Calculated properties

1. PtBa$_4$ (Pm-3m): DFT-r2SCAN unit cell dimension a 6.376 Å, crystallographic density D$_x$ 4.770 g/cm3, nearest-neighbor distance averaged over all atoms 3.452 Å
2. AlB$_2$N$_3$ (P3m1), at 5 GPa: DFT-r2SCAN unit cell dimension a 2.736 Å, unit cell dimension c 6.732 Å, crystallographic density D$_x$ 3.448 g/cm3, nearest-neighbor distance averaged over all atoms 1.586 Å, shortest B–neighbor distance in the first coordination shell 1.516 Å, longest B bond length in the first coordination shell 1.666 Å
3. ordered GaP$_{0.25}$Sb$_{0.75}$ (Cm): DFT-r2SCAN unit cell dimension a 15.66 Å, cell length b 4.203 Å, unit cell dimension c 7.281 Å, crystallographic density D$_x$ 5.281 g/cm3, nearest-neighbor distance averaged over all atoms 2.516 Å, conventional unit cell angle β 117.6 °
4. portlandite calcium hydroxide: HSEsol unit cell dimension a 3.554 Å, unit cell dimension c 4.801 Å [measured: a = 3.59, c = 4.93 Å (CdI2 type (C6))]
5. CdI2-type VI2 (P-3m1), +3% uniaxial strain along [1-100]: HSE06+D3 unit cell dimension a 4.188 Å, unit cell dimension c 6.812 Å, crystallographic density D$_x$ 4.981 g/cm3, nearest-neighbor distance averaged over all atoms 2.855 Å, shortest V–neighbor distance in the first coordination shell 2.855 Å, longest V bond length in the first coordination shell 2.886 Å [measured: unstrained VI2 (P-3m1): a = 4.06 Å, density 5.26 g/cm³]
6. gahnite (zinc aluminate): DFT-PBEsol unit cell dimension a 8.091 Å [measured: a = 8.085 Å (gahnite, spinel, 299 K, X-ray diffraction)]
7. Pt$_2$SnTiS$_8$ (C2/m): DFT-r2SCAN unit cell dimension a 11.85 Å, cell length b 7.137 Å, unit cell dimension c 7.171 Å, crystallographic density D$_x$ 5.342 g/cm3, nearest-neighbor distance averaged over all atoms 2.417 Å, conventional unit cell angle β 123.5 °
8. ScGeBiTe4, Cl substituting for Te (next to 3 Bi) in a sheet, 1 in 16: DFT-r2SCAN unit cell dimension a 4.252 Å, vertical distance between the top and bottom atoms 10.78 Å, mean dopant-site bond length (CN = 3) 3.027 Å, per-atom area change ΔA/A$_0$ -0.781 %
9. InRh$_3$ (P6$_3$/mmc): DFT-r2SCAN unit cell dimension a 5.566 Å, unit cell dimension c 4.503 Å, crystallographic density D$_x$ 11.64 g/cm3, nearest-neighbor distance averaged over all atoms 2.735 Å
10. AlCa$_3$N$_3$ (P4/mmm): DFT-r2SCAN unit cell dimension a 3.547 Å, unit cell dimension c 9.019 Å, crystallographic density D$_x$ 2.770 g/cm3, nearest-neighbor distance averaged over all atoms 2.092 Å, shortest N–neighbor distance in the first coordination shell 1.747 Å, longest N bond length in the first coordination shell 2.508 Å [measured: AlCa3N3 (monoclinic, P21/c): density 2.993 g/cm³ (single crystal, calculated from X-ray cell)]
11. AlCu$_2$S$_3$ (Cm): DFT-r2SCAN unit cell dimension a 6.466 Å, cell length b 11.15 Å, unit cell dimension c 3.651 Å, crystallographic density D$_x$ 3.825 g/cm3, nearest-neighbor distance averaged over all atoms 2.256 Å, mean bond length at the Al site for 4-fold coordination 2.267 Å
12. VBaAs$_2$O$_8$ (C2/m): DFT-r2SCAN unit cell dimension a 8.209 Å, cell length b 5.445 Å, unit cell dimension c 7.778 Å, crystallographic density D$_x$ 4.471 g/cm3, nearest-neighbor distance averaged over all atoms 1.795 Å, conventional unit cell angle β 95.11 °